Comparing methods with experiment: lattice constant a

### Tl2O (R-3m)
| source | value | notes |
|---|---|---|
| DFT-PBEsol | 3.505 Å | calculated |
| HSE06+D3 | 3.474 Å | calculated |
| PBE0 | 3.553 Å | calculated |
| DFT-HSE06 | 3.555 Å | calculated |
| DFT (LDA) | 3.442 Å | calculated |
| lab | 3.516 Å | anti-CdI2 polytype, rhombohedral |

### delta-U2Ti
| source | value | notes |
|---|---|---|
| DFT-r2SCAN | 4.75 Å | calculated |
| lab | 4.828 Å | hexagonal |
| lab | 4.838 Å | hexagonal |
| lab | 4.817 Å | AlB2 type |
| lab | 4.834 Å | AlB2 type |

### NaNbO2 (P63/mmc)
| source | value | notes |
|---|---|---|
| DFT-PBEsol | 2.946 Å | calculated |
| DFT-PBE | 2.977 Å | calculated |
| lab | 2.955 Å | diffraction |

### Sc4Zr3O12 (R-3)
| source | value | notes |
|---|---|---|
| DFT-PBE | 5.388 Å | calculated |
| lab | 9.37 Å | X-ray diffraction |

### NiAs-type TiAs (P63/mmc)
| source | value | notes |
|---|---|---|
| DFT-PBE | 3.663 Å | calculated |
| DFT-PBEsol | 3.606 Å | calculated |
| DFT-r2SCAN | 3.67 Å | calculated |
| lab | 3.64 Å | β, NiAs type |
| lab | 3.63 Å | B8 |
| lab | 3.645 Å | B8_1, high temperature phase |

### stannite-type CuMn2InSe4 (I-42m)
| source | value | notes |
|---|---|---|
| DFT-r2SCAN | 5.814 Å | calculated |
| DFT-HSE06 | 5.865 Å | calculated |
| lab | 5.811 Å | powder X-ray diffraction |

### ZrSiSe (P4/nmm)
| source | value | notes |
|---|---|---|
| DFT-PBEsol | 3.595 Å | calculated |
| PBE+D3(BJ) | 3.59 Å | calculated |
| DFT-r2SCAN | 3.577 Å | calculated |
| DFT-PBE | 3.611 Å | calculated |
| lab | 3.63 Å | tetragonal |
| lab | 3.623 Å | tetragonal |

### defect stannite ZnIn2Se4
| source | value | notes |
|---|---|---|
| DFT-PBE | 5.859 Å | calculated |
| DFT-r2SCAN | 5.809 Å | calculated |
| DFT-PBEsol | 5.738 Å | calculated |
| lab | 5.71 Å | defect zincblende, MgIn2Te4 type |
| lab | 5.711 Å | powder X-ray diffraction |